Within DFT-r2SCAN, tetragonal V₃NiRu₄ [I4/mmm] is found to have an interband ε2 (0.5 eV) of 49, an interband ε2 (0.75 eV) of 62, an interband ε2 (1 eV) of 69, an interband ε2 (1.25 eV) of 68, an interband ε2 (1.5 eV) of 60 and an interband ε2 (2 eV) of 45. orthorhombic MoSi₂ [Cmcm] was studied in PBEsol+DMFT, where its largest lasting moment of a d shell in the paramagnet equals 0.059 μB, its largest instantaneous moment of a d shell equals 1.681 μB and its mass enhancement of the quasiparticles equals 1.056. Within r2SCAN+U, cubic Rb₂NpCl₆ [Fm3̄m] is found to have a band centre from the valence band top (filled shells, Cl 3p) of -1.71 eV. Within DFT-r2SCAN, the orthorhombic Sr₄Ti₄O₁₁ (1 2 2) surface [Amm2] is found to have a surface energy of 1.23 J/m2. Within DFT-r2SCAN, NbMn8Ni3 [P3m1] (remark: doubtful; without LO-TO splitting) is found to have a highest zone-center phonon frequency of 438 cm-1. Within HSE06 with spin–orbit coupling, n-type carriers in trigonal BaGaSnH [P3m1] is found to have a Seebeck coefficient at 300 K (doping 1e+18 per cm³) of -358 μV/K, a Seebeck coefficient at 300 K (doping 1e+19 per cm³) of -231 μV/K, a Seebeck coefficient at 300 K (doping 1e+20 per cm³) of -118 μV/K and a Seebeck coefficient at 300 K (doping 1e+21 per cm³) of -33 μV/K. Within r2SCAN+rVV10, C17H14O5S [P-1] is found to have an electrons per atom (filled shells, C 2p) of 2.8, a band centre from the valence band top (filled shells, C 2p) of -4.66 eV, an electrons per atom (filled shells, H 1s) of 0.7, a band centre from the valence band top (filled shells, H 1s) of -5.23 eV, an electrons per atom (filled shells, O 2p) of 4.6 and a band centre from the valence band top (filled shells, O 2p) of -4.10 eV. triclinic Mo₂NCl₇ [P1̄] was studied in r2SCAN+U+rVV10 shifted to the HSE06 gap, where its refractive index at long wavelengths equals 2.22, its electronic permittivity equals 4.91, its refractive index at 589 nm equals 2.34, its birefringence at long wavelengths equals 0.078, its birefringence at 589 nm equals 0.202 and its onset of direct absorption at 1 per μm equals 1.61 eV. hexagonal ordered Ti₃Ga₀.₅Al₀.₅ [P6̄m2] was studied in DFT-r2SCAN, where its states at the Fermi level equals 0.38 per eV per atom. hexagonal AgI [P6₃mc] was studied in r2SCAN+rVV10 shifted to the HSE06 gap, where its refractive index at 589 nm (across c) equals 2.32 and its refractive index at 589 nm (along c) equals 2.50. In the lab, AgI (iodyrite, P63mc) shows a refractive index of 2.22 (single crystal, at 589 nm, along c). In the lab, AgI (phase not stated) shows a refractive index of 2.21 (in the basal plane). Within r2SCAN+rVV10, Pb6WO6(BO3)2 [Cmcm] is found to have a formation energy of -1.87 eV/atom. Zr3Ag [Pm-3n] was studied in vdW-DF2, where its density of states within about 0.4 eV of the Fermi level equals 1.204 states/eV per atom. Within r2SCAN with HSE06 band edges, Hᵢ in corundum-type In₂S₃ (in the growth limit that most favours this defect) is found to have a formation energy with Fermi level in mid gap of 0.29 eV. Within r2SCAN+rVV10 with HSE06 band edges, Ta(110) on HfSiO4(100) (zircon structure) is found to have an electron barrier of 2.45 eV. LaAgOSe [P4/nmm] was studied in DFT-PBEsol, where its lowest optical phonon at the zone centre (negative if imaginary) equals 46.73 cm⁻¹. Within DFT-r2SCAN, rhombohedral Sc₄Ru₂PdSn [R3̄m] is found to have an interband ε2 (3 eV) of 14 and an interband ε2 (5 eV) of 11. orthorhombic Sc₅SbTe₄ [Immm] was studied in r2SCAN+rVV10, where its states at Fermi level with spin-orbit coupling equals 0.65 per eV per atom. orthorhombic SnBr₂ [Pnma] was studied in DFT-HSE06, where its computed band gap equals 3.14 eV. In the lab, SnBr2 (Pnma) shows a band gap of 3.4 eV (powder, 300 K, diffuse reflectance). Within HSE06 with spin–orbit coupling, the SiGe (Ge fraction 0.75)/SiGe (Ge fraction 0.90625) heterojunction, coherently strained to (001)-oriented Si₀.₂₅Ge₀.₇₅ is found to have an electron barrier from the first layer into the second of 0.040 eV, a hole barrier from the first layer into the second of -0.158 eV, a computed first layer's gap of 0.925 eV and a computed second layer's gap of 0.806 eV. a bilayer with MgAl₂S₄ on top of PtO₂ was studied in HSE06 with r2SCAN's spin-orbit shift, where its computed lower sheet's gap equals 3.43 eV and its computed upper sheet's gap equals 3.02 eV. trigonal TmCrTeO₆ [P3̄1c] (evaluated at temperature T = 600 K) was studied in r2SCAN+U, where its cubic forces at classical thermal displacements percent of harmonic equals 19, its four phonon percent of heat carrying phonons scattering equals 7 and its tunnelling percent of conductivity equals 6. Within DFT-r2SCAN, cubic Sr₃Ni₄Sn₄ [I4̄3m] is found to have a shear modulus of 35.9 GPa, a Young's modulus of 92.0 GPa, a Poisson ratio of 0.28, a density of 6.55 g/cm³, a hydrostatic bulk modulus of 70.5 GPa and a universal anisotropy index of 0.13. Within DFT-r2SCAN, Ga3Ni on amorphous SiO2 (remark: a learned potential made the glass) is found to have an effective work function of 4.237 eV, a work function of the parted electrode of 4.302 eV and a unrelaxed work of separation of 0.098 J/m². Within DFT-r2SCAN, orthorhombic Sr₂CaAlO₄F [Fmmm] is found to have a mean Bader charge (Sr) of 1.61 e, a mean Bader charge (Ca) of 1.59 e, a mean Bader charge (Al) of 2.53 e, a mean Bader charge (O) of -1.62 e and a mean Bader charge (F) of -0.87 e. Within DFT-r2SCAN, WFePt2 [Pmmm] is found to have a mean Bader charge (W) of 0.97 e, a mean Bader charge (Fe) of 0.65 e and a mean Bader charge (Pt) of -0.81 e. Within DFT-PBEsol, Bi2MnAlO6 [P4/mmm] is found to have a reflectance at 589 nm of 24.29 %, a refractive index at 589 nm of 2.911, an extinction coefficient at 589 nm of 0.288, a refractive index at 193 nm of 1.995 and an extinction coefficient at 193 nm of 2.399. Within DFT-r2SCAN, the (011) surface of Ga2GeO5 [Cmcm] is found to have a surface energy of 1.14 J/m2. Within r2SCAN+D4, trigonal CdGaBiSe [P3m1] is found to have a net magnetic moment of 0.00 μB/atom. monoclinic Zr₂TiNiPd₃As₄ [Pm] was studied in DFT-r2SCAN, where its states at the Fermi level equals 0.16 per eV per atom. Within DFT-r2SCAN, monoclinic RuBe₂H₆ [C2/m] is found to have a formation energy of 0.00 eV/atom. Within r2SCAN+rVV10 with HSE06 band edges, As_S in rhombohedral P₂TeS₆ [R3] (9b (0 0.68 0.14), allowed μ_i giving the lowest defect E_form) is found to have a formation energy with Fermi level in mid gap of 1.47 eV. Within r2SCAN shifted to the HSE06 gap, orthorhombic Bi₂WO₆ [Cmc2₁] is found to have a refractive index at 589 nm (along a) of 2.44, a refractive index at 589 nm (along b) of 2.42 and a refractive index at 589 nm (along c) of 2.41.